Ir1 Nb4 Se10 (P$\bar{1}$); r2SCAN+rVV10; density of states at the Fermi level 0.36 per eV per atom
rutile tin dioxide, +2.4% biaxial strain in the (110) plane; PBEsol; lowest optical phonon frequency at Γ (imaginary shown as negative) 124.1 1/cm; direction-averaged lattice contribution to the thermal conductivity at 300 K 27.77 W m⁻¹ K⁻¹; phonon thermal conductivity perpendicular to the c-axis at 300 K 24.26 W m⁻¹ K⁻¹; lattice thermal conductivity κ$_{L}$ along c at 300 K 34.78 W m⁻¹ K⁻¹; Tr(κ$_{L}$)/3 at 300 K with zero isotopic mass variance 28.87 W m⁻¹ K⁻¹ [experimental value: unstrained SnO2 (P42/mnm): thermal conductivity 30.3 W/(m K) (ceramic, 311 K, 98% SnO2, bulk density 6.62 g/cm3), thermal conductivity 98 W/(m K) (along c, 300 K); unstrained SnO2 (rutile, P42/mnm): thermal conductivity 55 W/(m K) (in the basal plane)]
Mg2 Pd2 Sr1 (I4/mmm); r2SCAN; unscreened Drude plasma energy 5.30 eV; minimum unscreened plasma energy over polarizations 5.08 eV; energy of the lowest plasmon mode 6.59 eV; quasi-static Q$_{LSPR}$ (−ε$_{1}$/ε$_{2}$) at 633 nm 1.0; α$_{s}$ (opaque sample) 32 %; T$_{vis}$ of a 10 nm film 40 %
Al1 Ge1 Mn6 Ti4 (R$\bar{3}$m); r2SCAN; total magnetic moment per atom 0.00 μB/atom
Mg1 Ni1 (Fd$\bar{3}$m); r2SCAN; V$_{zz}$ at the Mg nucleus -1.18 ×10²¹ V/m²; magnesium electric field gradient (EFG) asymmetry parameter 1; abs(C$_{Q}$) for Mg 5.67 MHz; position of the highest-frequency peak in the magnesium NQR spectrum 1.50 MHz
amorphous Si$_{0.69}$B$_{0.31}$O$_{0.83}$N$_{0.68}$; r2SCAN+rVV10 (remark: a learned potential made the glass); high-frequency relative permittivity (ε$_{∞}$) 2.82; static dielectric constant (electronic + ionic) 5.21
In1 Ru1 Th1 (C2/m); r2SCAN; interband part of Im ε(ω) at a photon energy of 3 eV 15; interband part of Im ε(ω) at a photon energy of 5 eV 11
Au1 Ir1 Zr2 (P4/mmm); r2SCAN; nearest-neighbour bond length d(Zr–Ir) 2.84 Å; nearest-neighbour bond length d(Zr–Au) 3.01 Å